Crystal & Symmetry & System & Method & Result & lab value \\
\hline
Nb$_{3}$In$_{0.25}$Bi$_{0.75}$ & Pm$\bar{3}$n, No. 223 & random solid solution & DFT-r2SCAN & mixing energy 4.8 meV/atom; interaction parameter 0.102 eV per shared site; density 10.09 g/cm³; volume above Vegard's law 0.3 % & - \\
Mg$_{2}$SiO$_{4}$ & I$\bar{4}$2d, No. 122 & - & DFT-r2SCAN & computed band gap 5.3 eV & Mg2SiO4 (Pnma): optical gap = 8.4 eV (optical absorption and reflectivity) \\